Crystal, Symmetry, Case, expt., Theory, Remark, Result
ThHfO4, "I41/amd, #141", -, -, r²SCAN+rVV10, -, enthalpy of formation -3.92 eV atom⁻¹
anti-NiAs-type NbN, -, +2% (0001) biaxial strain, unstrained NbN (P63/mmc): volume 10.55 Å³/atom (diffraction), PBE, -, volume per atom 11.3 Å3/atom
PtNiTe2, "R3m, #160", -, -, LDA, -, lowest zone-centre optic mode frequency (negative when imaginary) 85.72 cm-1
Li2TiO3, "Imm2, #44", -, Li2TiO3 (C2/c): density 3.42 g/cm³, r²SCAN, -, theoretical density 3.53 g/cm3; formation energy with respect to competing phases 17 meV atom⁻¹; atomisation energy per atom 5.58 eV atom⁻¹
Lu7Ir2Te2, "Imm2, #44", -, -, PBE, -, volume per atom 25.4 Å3/atom
NaB2F7, Pnn2, -, -, PBE, -, net spin moment 0.00 μ_B/atom
zinc-blende GaN, F-43m, -, GaN (P63mc): volume 11.52 Å³/atom (diffraction), PBE, -, volume per atom 11.8 Å3/atom
Tb2RuS4, "Pbam, #55", -, -, r²SCAN, -, enthalpy of formation -1.71 eV atom⁻¹
YAgO2, "R-3m, #166", -, -, r²SCAN, -, electron band mass 0.65 m₀
SrSn, "Cmcm, #63", -, "density 5.02 g/cm³ (CrB type, X-ray diffraction)", r²SCAN+rVV10, -, theoretical density 4.99 g/cm3; formation energy with respect to competing phases -76 meV atom⁻¹; atomisation energy per atom 3.52 eV atom⁻¹; total density of states (TDOS) at E_F 0.38 per eV per atom
RbAc2CuTeSe3, "Cmcm, #63", -, -, r²SCAN, -, volume per atom 33.8 Å3/atom
rock-salt RbBr, Fm-3m, at 1.5 GPa, "RbBr (Fm-3m) at ambient pressure: Poisson's ratio 0.29 (polycrystal, 298 K)", PBEsol, -, isotropic Poisson ratio (VRH) 0.335
Ca3Mg3W2O12, Ia-3d, temperature: 300, -, "Boltzmann equation in PET-MAD, on a structure that the potential relaxed and DFT didn't", -, "average lattice thermal conductivity at 300 K from the Boltzmann transport equation with a machine-learned potential 2.71 W/(m K); MLIP-BTE lattice thermal conductivity κ_L in the best-conducting direction at 300 K 2.71 W/(m K); lowest directional lattice thermal conductivity at 300 K from the Boltzmann transport equation with a machine-learning interatomic potential 2.71 W/(m K); lattice thermal conductivity anisotropy ratio κ_max/κ_min at 300 K (BTE, machine-learned potential) 1.00; mean phonon thermal conductivity κ_ph at 300 K for isotopically pure material (Boltzmann transport, machine-learned force field) 2.72 W/(m K); mean frequency-normalised phonon linewidth at 300 K from MLIP-based Boltzmann transport 3.4 %"
AlB2-type VB2, P6/mmm, -, "formation enthalpy -212 kJ/mol (at 298 K, by solute-solvent drop calorimetry)", LDA, doubtful: it includes the strain energy of another functional's geometry, enthalpy of formation -0.83 eV atom⁻¹
PbCdTe2, "C2/m, #12", "ε_biax = -1.5% in the (001) plane, all other strains zero", -, HSE06, -, calculated minimum direct band gap 0.909 eV
AlRhO3, "P63/mmc, #194", -, -, r²SCAN, -, volume per atom 9.9 Å3/atom